Calculated properties

## PdSiS in No. 29
r2SCAN meta-GGA results
calculated smallest valence-to-conduction band separation at the same k-point: 1.02 eV

## Ar2NaSbF6 in Fm-3m
r2SCAN meta-GGA results
D_calc: 3.34 g/cm^3
decomposition energy (negative if stable): 44 meV atom⁻¹
cohesive energy: 3.04 eV/atom

## RhAg in No. 123
rSCAN results
magnetic moment: 0.44 Bohr magnetons per atom

## SnSi10N12 in No. 217
r2SCAN meta-GGA results
formation energy: -1.09 eV/atom

## dicalcium germanide (Ca2Ge) in No. 139, La_Ca, under +1.5% of biaxial strain in the (001) plane, 1 in 16
DFT (PBE) results
remark: doubtful: the moment doesn't fit the electron count, so bands are partly filled on this k-mesh
net spin magnetization integrated over the cell: 0.778 μB
largest local spin magnetic moment μ_spin: 0.016 μB

## AgSbN2F6 in No. 2
r2SCAN meta-GGA results
cell volume per atom: 15.9 Å^3/atom

## indium monophosphide (InP), +1.2% uniaxial strain along [111]
PBE+D3(BJ) results
calculated energy gap: 0.55 eV
experiment: unstrained InP (F-43m): band gap = 1.41 eV

## arsenic(III) oxychloride (AsOCl) in No. 14
r2SCAN+D4 results
formation energy: -1.12 eV/atom

## rock-salt ScAs in Fm-3m
DFT (PBE) results
cell volume per atom: 20.7 Å^3/atom
experiment: volume = 20.39 Å³/atom (diffraction)

## LiPN2 in I-42d, at 20 GPa
PBEsol+D3 results
calculated energy gap: 3.38 eV

## Sn3ScF9 in No. 148
r2SCAN+rVV10 results
magnetic moment: 0.00 Bohr magnetons per atom

## BeB2S4 in No. 111
HSEsol results
calculated energy gap: 2.56 eV

## Rh5La2B4 in No. 69
r2SCAN meta-GGA results
cell volume per atom: 14.3 Å^3/atom
experiment: volume = 14.17 Å³/atom (diffraction)

## CuCsCl2 in No. 205
HSE06 hybrid DFT results
calculated energy gap: 4.92 eV

## L21 InAg2La
r2SCAN+rVV10 results
magnetic moment: 0.00 Bohr magnetons per atom

## wurtzite GaN in P63mc, -0.75% biaxial strain in the (0001) plane
GFN1-xTB (tight binding) results
strain energy per atom: 0.987 meV atom⁻¹
⟨σ∥⟩ (tension positive): -1.647 GPa